Computed values

In2Al2Se3Te in Pm was studied in r²SCAN+D3(BJ) (remark: doubtful: it includes the strain energy of another functional's geometry), where its enthalpy of formation equals -0.67 eV per atom.
Within r2SCAN, K2BiMoO4(PO4) in Ibca is found to have a magnitude of the Bi quadrupole coupling constant of 49.7 MHz, a maximum bismuth nuclear quadrupole resonance (NQR) frequency of 8.19 MHz, a Vzz at the Mo nucleus of 2.99 ×10²¹ V/m², an EFG asymmetry parameter η at the Mo site of 0.74, a magnitude of the Mo quadrupole coupling constant of 1.59 MHz and a maximum molybdenum nuclear quadrupole resonance (NQR) frequency of 0.439 MHz.
amorphous hafnium zirconium silicon oxide (Hf0.5Zr0.31Si0.19O2) was studied in r²SCAN+rVV10 (remark: a learned potential made the glass), where its mass density (ρ) equals 6.93 g/cm³.
Ba2PdAuP2 in P-6m2 (at 6 GPa) was studied in LDA (remark: doubtful: the average over energy may be far from the value at the Fermi level itself, and can even change the other way), where its DOS near EF (about ±0.2 eV) equals 0.244 states/eV per atom.
Within CCSD(T) embedded in RPA+, diffusion of interstitial arsenic in monoclinic HfO2 (3+ charge state) (remark: this method missed its lab check) is found to have a migration barrier along [1 0 1] of 3.51 eV.
Mg3PdPt in Cmcm was studied in r2SCAN, where its intensity reflection coefficient at 450 nm equals 52 %, its intensity reflection coefficient at 550 nm equals 66 %, its intensity reflection coefficient at 633 nm equals 74 % and its intensity reflection coefficient at 650 nm equals 75 %.
TiO in P-62m was studied in r2SCAN, where its average formation energy E_f for a vacancy set equals 0.98 eV.
SrSeO4 in P21/c was studied in r2SCAN, where its average volume per atom equals 14.6 Å3/atom. In experiments on it, the volume is 14.52 Å³/atom (diffraction).